HoVO4 (space group I41/amd) was studied in r²SCAN, harmonic, where its minimum optical phonon frequency at q = 0 (r2SCAN, imaginary given as negative) equals 93 1/cm, its ω_max(Γ) (r2SCAN, no LO-TO splitting) equals 921 1/cm, its minimum r2SCAN phonon frequency at cell-doubling zone-boundary points (negative if imaginary) equals 53 1/cm, its max. imag. phonon freq. (r2SCAN, listed as negative, 0 if none) equals 0 1/cm, its ω_max (r2SCAN) equals 976 1/cm and its r2SCAN phonon frequency averaged over all modes equals 387 1/cm. As measured, it has a highest zone-centre phonon of 891 cm⁻¹ (Raman).

hexagonal aluminum hafnium nitride AlHf3N2 (space group P63/mmc) was studied in r²SCAN, harmonic, where its minimum optical phonon frequency at q = 0 (r2SCAN, imaginary given as negative) equals 49 1/cm, its ω_max(Γ) (r2SCAN, no LO-TO splitting) equals 526 1/cm, its minimum r2SCAN phonon frequency at cell-doubling zone-boundary points (negative if imaginary) equals 30 1/cm, its max. imag. phonon freq. (r2SCAN, listed as negative, 0 if none) equals 0 1/cm, its ω_max (r2SCAN) equals 555 1/cm and its r2SCAN phonon frequency averaged over all modes equals 282 1/cm.

rhombohedral lanthanum yttrium oxide La3YO6 (space group R-3) was studied in r²SCAN, harmonic, where its minimum optical phonon frequency at q = 0 (r2SCAN, imaginary given as negative) equals 75 1/cm, its ω_max(Γ) (r2SCAN, no LO-TO splitting) equals 557 1/cm, its minimum r2SCAN phonon frequency at cell-doubling zone-boundary points (negative if imaginary) equals 54 1/cm, its max. imag. phonon freq. (r2SCAN, listed as negative, 0 if none) equals 0 1/cm, its ω_max (r2SCAN) equals 586 1/cm and its r2SCAN phonon frequency averaged over all modes equals 269 1/cm.

rhombohedral GaGeSe (space group R-3m) was studied in r²SCAN+rVV10, harmonic, where its minimum optical phonon frequency at q = 0 (r2SCAN, imaginary given as negative) equals 49 1/cm, its ω_max(Γ) (r2SCAN, no LO-TO splitting) equals 308 1/cm, its minimum r2SCAN phonon frequency at cell-doubling zone-boundary points (negative if imaginary) equals 16 1/cm, its max. imag. phonon freq. (r2SCAN, listed as negative, 0 if none) equals 0 1/cm, its ω_max (r2SCAN) equals 308 1/cm and its r2SCAN phonon frequency averaged over all modes equals 172 1/cm.